| Crystal | Space group | Case | Method | Calculated smallest direct gap [eV] | experimental value |
|---|---|---|---|---|---|
| wurtzite AlN | - | pressure: 20 GPa | AM05 | 5.003 | AlN (wurtzite, P63mc) at ambient pressure: band gap = 6.28 eV (300 K) |
| tetragonal CaC<sub>2</sub> | - | - | GW (G0W0@PBE) | 4.319 | - |
| GaBP<sub>2</sub> | #156 | pressure: 1.5 GPa | r2SCAN+rVV10 | 1.356 | - |
| Mg<sub>2</sub>BaSb<sub>2</sub> | #164 | (0001) biaxial strain, ε = -1.6% | mBJ | 1.978 | - |
| PtSe<sub>2</sub> | - | free-standing 2D crystal | LAK | 1.875 | - |
| InS | - | free-standing 2D crystal, two monolayers in the same orientation, sulfur above sulfur | LDA (VWN) | 1.391 | - |
| NaCl-type NaBr | - | - | HSEsol | 5.298 | band gap = 7.5 eV (rock-salt, approximate) |
| ordered Ca<sub>0.5</sub>Sr<sub>0.5</sub>ZrO<sub>3</sub> | #123 | - | HSE06@PBE | 5.588 | - |
| cubic CdS | #216 | - | PBE0 | 2.832 | band gap = 2.42 eV (sphalerite, 298 K) |
| AlBP<sub>2</sub> | #160 | -1.5% (11-20) biaxial strain, out-of-plane dimension fixed | DFT-PBE | 1.411 | - |
| Sr<sub>2</sub>PI | #166 | cell parameters taken from Ca<sub>2</sub>PI | HSE06@PBE | 1.895 | - |
| AlH<sub>3</sub> | #167 | pressure: 15 GPa | DFT-PBE | 3.584 | AlH3 (R-3c) at ambient pressure: optical gap = 3.72 eV (powder, UV-vis diffuse reflectance absorption edge) |
| ordered W<sub>0.5</sub>Mo<sub>0.5</sub>S<sub>2</sub> | #160 | - | DFT (LDA) | 1.606 | W0.5Mo0.5S2 (alloy, P63/mmc): smallest direct gap = 1.85 eV (photoluminescence) |
| O3-NaCoO2 | R-3m | - | B3LYP | 4.245 | - |
| O3-RhNaO<sub>2</sub> | - | (11-20) biaxial strain, ε = +3% | DFT-PBE | 1.268 | unstrained RhNaO2 (R-3m): band gap = 1.8 eV (298 K, UV-vis diffuse reflectance) |
| CaLi<sub>2</sub>GeO<sub>4</sub> | #121 | +4.5% (001) biaxial strain, out-of-plane dimension fixed | PBEsol+D3 | 3.915 | - |
| rock-salt CaO | Fm-3m | - | PBE0 | 6.915 | smallest direct gap = 7.08 eV (assigned to Γ though others put the least direct gap at X, at an unstated temperature) |
| Li<sub>3</sub>P | #225 | - | PBE0 | 5.059 | - |
| ordered Ga<sub>1.5</sub>Al<sub>0.5</sub>BP<sub>3</sub> | #8 | - | HSE06@PBE | 2.173 | - |
| 2H-SnS2 | P-3m1 | at 4.5 GPa | HSE06@PBE | 2.374 | SnS2 (P-3m1) at ambient pressure: smallest direct gap = 2.88 eV (optical measurement) |
| ordered Si<sub>0.5</sub>Ge<sub>0.5</sub> | #160 | - | GW (G0W0@PBE) | 0.905 | - |
| Li2GeN2 | I4/mmm | - | GW (G0W0@PBE) | 3.716 | - |
| SnZrS<sub>4</sub> | #164 | - | DFT-HSE06 | 2.368 | - |
| K2Te | Fm-3m | at 1.5 GPa | DFT (LDA) | 2.482 | - |
| ordered Ga<sub>0.5</sub>Al<sub>0.5</sub>N | #156 | - | optB88-vdW | 2.958 | - |
| cubic NaO<sub>4</sub>Cl | - | - | HSE06@PBE | 6.352 | - |
| AlBAs2 | - | sheet | HSE06@PBE | 2.200 | - |
| Zn<sub>2</sub>CdS<sub>2</sub>Se | #44 | - | HSE06@PBE | 2.211 | - |
| TlNaO<sub>2</sub> | #166 | pressure: 1.5 GPa | PBE0@PBE | 2.604 | - |
| ordered In<sub>0.5</sub>Ga<sub>0.5</sub>N | #166 | - | DFT-r2SCAN | 1.172 | In0.5Ga0.5N (alloy, wurtzite, P63mc): band gap = 1.75 eV (film, 295 K, optical absorption) |
| InGaPAs | R3m | - | GW (G0W0@PBEsol) | 1.050 | - |
| Rb2ClBr | P4/mmm | +3% biaxial strain in the (001) plane, other dimensions held | DFT-PBEsol | 3.900 | - |